First-principles data

Calculations on In2Ga5Sb7 [R3m, No. 160] with PBEsol yield a lattice constant a of 4.410 Å, a lattice constant c of 75.50 Å, a density of 5.604 g/cm³ and a mean distance to the nearest neighbour of 2.677 Å.

When PrVO3 (Pm-3m) is measured, a = 3.89 Å (diffraction). When PrVO3 (perovskite, Pnma) is measured, the density is 6.759 g/cm³ (from unit-cell volume). Calculations on PrVO3 [Pm-3m, No. 221] with PBEsol yield a lattice constant a of 3.804 Å, a density of 7.234 g/cm³, a mean distance to the nearest neighbour of 2.060 Å and a mean distance from V to its 6 nearest neighbours of 1.902 Å.

With HSE06, we obtain for Cs2KCo3Se6 [C2/m, No. 12] (+1.2% biaxial strain parallel to (100)) a lattice constant a of 6.385 Å, a lattice constant b of 11.26 Å, a lattice constant c of 8.087 Å, a density of 5.689 g/cm³, a mean distance to the nearest neighbour of 2.684 Å and a shortest distance from Se to its first shell of neighbours of 2.435 Å.

Calculations on Zr2Pt2GaSb [I-42d, No. 122] (pressurized to 1 GPa) with HSE06 yield a lattice constant a of 6.259 Å, a lattice constant c of 12.50 Å, a density of 10.36 g/cm³, a mean distance to the nearest neighbour of 2.674 Å, a shortest distance from Ga to its first shell of neighbours of 2.695 Å and a longest distance from Ga to its first shell of neighbours of 2.695 Å.

Experiment gives La4FeSb2Se10 (Pbcm) a = 15.596, b = 7.869, c = 13.96 Å (293 K, diffraction, on the paper's own axes). Calculations on La4FeSb2Se10 [Pbcm, No. 57] with LDA yield a lattice constant a of 15.367 Å, a lattice constant b of 7.738 Å and a lattice constant c of 13.445 Å.

With r2SCAN+rVV10, we obtain for Ge5Te6 [R-3m, No. 166] (-1% biaxial strain parallel to (0001)) a lattice constant a of 4.039 Å, a lattice constant c of 62.42 Å, a density of 6.378 g/cm³, a mean distance to the nearest neighbour of 2.826 Å, a shortest distance from Te to its first shell of neighbours of 2.770 Å and a longest distance from Te to its first shell of neighbours of 3.155 Å.

Calculations on AgZnTe2 [I-42d, No. 122] (uniaxial strain ∥ [110]: +1.5%) with r2SCAN yield a lattice constant a of 6.329 Å, a lattice constant c of 11.89 Å, a density of 5.975 g/cm³, a mean distance to the nearest neighbour of 2.659 Å, a shortest distance from Te to its first shell of neighbours of 2.631 Å and a longest distance from Te to its first shell of neighbours of 2.743 Å.

When ZnCr2Se4 (Fd-3m) is measured, a = 10.443 Å (cubic). Calculations on spinel ZnCr2Se4 with r2SCAN yield a lattice constant a of 10.532 Å.

Calculations on YTi2Al4 [I4/mmm, No. 139] with r2SCAN yield a lattice constant a of 6.868 Å, a lattice constant c of 5.434 Å, a density of 3.790 g/cm³, a mean distance to the nearest neighbour of 2.733 Å and a shortest distance between two atoms of 2.684 Å.

Experimentally, AgAlSe2 (chalcopyrite, I-42d) has a density of 5.07 g/cm³ (X-ray). Calculations on AgAlSe2 [R-3m, No. 166] with r2SCAN yield a lattice constant a of 3.734 Å, a lattice constant c of 22.98 Å, a density of 5.256 g/cm³, a mean distance to the nearest neighbour of 2.490 Å and a shortest distance between two atoms of 2.470 Å.

Calculations on HfTiSnS6 [R3, No. 146] with r2SCAN+D3(BJ) yield a lattice constant a of 6.199 Å, a lattice constant c of 17.60 Å, a density of 4.571 g/cm³ and a mean distance to the nearest neighbour of 2.471 Å.

With PBEsol, we obtain for MoNi5 [Cmmm, No. 65] a lattice constant a of 3.557 Å, a lattice constant b of 10.53 Å, a lattice constant c of 3.565 Å, a density of 9.682 g/cm³ and a mean distance to the nearest neighbour of 2.480 Å.

With r2SCAN, we obtain for BaPdZn2 [R3m, No. 160] a lattice constant a of 4.456 Å, a lattice constant c of 16.97 Å, a density of 6.392 g/cm³, a mean distance to the nearest neighbour of 2.744 Å and a shortest distance between two atoms of 2.578 Å.

Calculations on Pd2InF8 [C2/m, No. 12] (uniaxial strain ∥ [010]: +0.5%) with r2SCAN yield a lattice constant a of 8.997 Å, a lattice constant b of 6.895 Å, a lattice constant c of 4.927 Å, a density of 5.297 g/cm³, a mean distance to the nearest neighbour of 1.971 Å and a shortest distance from In to its first shell of neighbours of 2.063 Å.

Calculations on LaLu2Ag [P4mm, No. 99] with r2SCAN yield a lattice constant a of 3.557 Å, a lattice constant c of 8.957 Å, a density of 8.743 g/cm³, a mean distance to the nearest neighbour of 3.213 Å and a mean distance from Ag to its 4 nearest neighbours of 2.998 Å.

Calculations on Ta2Nb5 [I4/mmm, No. 139] with r2SCAN yield a lattice constant a of 3.301 Å, a lattice constant c of 23.14 Å, a density of 10.88 g/cm³ and a mean distance to the nearest neighbour of 2.856 Å.

Calculations on In substituting for Nb in beta-Nb2C [P-31m] (1 in 18) with r2SCAN yield a lattice constant a of 5.448 Å, a lattice constant c of 4.965 Å, a mean distance from the doped site to its 3 nearest neighbours of 2.378 Å and a change in volume per atom of 0.869 %.

In experiments on Ni3B (Pnma), a = 5.227, b = 6.613, c = 4.39 Å (powder XRD, on the paper's own axes). With HSEsol, we obtain for Ni3B [Pnma, No. 62] a lattice constant a of 5.034 Å, a lattice constant b of 6.539 Å and a lattice constant c of 4.316 Å.

With r2SCAN, we obtain for V2W5Mo5 [C2/m] a lattice constant a of 13.28 Å, a lattice constant b of 4.425 Å and a lattice constant c of 7.669 Å.

With r2SCAN, we obtain for Ba6SSe3Te2 [C2/m, No. 12] a lattice constant a of 20.82 Å, a lattice constant b of 4.769 Å, a lattice constant c of 9.569 Å, a density of 4.843 g/cm³, a mean distance to the nearest neighbour of 3.320 Å and a β of the conventional cell of 103.3 °.

Calculations on Rb2PdAsP [P21/m] (+2.4% biaxial strain in the (001) plane) with r2SCAN yield a lattice constant a of 6.848 Å, a lattice constant b of 6.265 Å, a lattice constant c of 7.821 Å, a density of 4.175 g/cm³, a mean distance to the nearest neighbour of 2.766 Å and a shortest distance from P to its first shell of neighbours of 2.293 Å.

In experiments on TiF3 (R-3c), a = 5.44, c = 13.61 Å (VF3 type). Calculations on rhombohedral TiF3 [R-3c, No. 167] with HSEsol yield a lattice constant a of 5.520 Å and a lattice constant c of 13.528 Å.

Calculations on BNbO4 [F-43m, No. 216] with r2SCAN yield a lattice constant a of 7.597 Å.

With r2SCAN, we obtain for Pt substituting for Cu in Cu2HgSnS4 [I-42m] (1 in 10) a lattice constant a of 5.578 Å, a lattice constant c of 10.95 Å and a change in volume per atom of -0.205 %.